Computed values

At the r2SCAN level, Zr2Cu3Al10 (space group P4/mmm, no. 123) shows an atomic volume of 16 Å³ per atom.
At the r2SCAN+U level, trivanadium heptoxide (space group P21/m, no. 11) shows an atomic volume of 14 Å³ per atom.
At the r2SCAN level, NaCu4As2 (space group R-3m, no. 166) shows an atomic volume of 16 Å³ per atom.
When Ag (P63/mmc) is measured, the volume is 17.81 Å³/atom (diffraction). According to MACE-MPA-0 (machine-learned potential), hcp silver (space group P63/mmc, no. 194) (starting from hexagonal close packing) has an atomic volume of 18 Å³ per atom.
As measured, Mg3As2 (Pn-3m) has a volume of 22.70 Å³/atom (diffraction). At the BEEF-vdW level, magnesium arsenide (space group P-4m2, no. 115) shows an atomic volume of 25 Å³ per atom.
According to r2SCAN+rVV10, Ti3As2Te2 (space group R-3m) has an atomic volume of 21 Å³ per atom.
According to r2SCAN, HfTaN2 (space group P-6m2) has an atomic volume of 11 Å³ per atom.
According to r2SCAN, tetragonal cesium azide has an atomic volume of 22 Å³ per atom.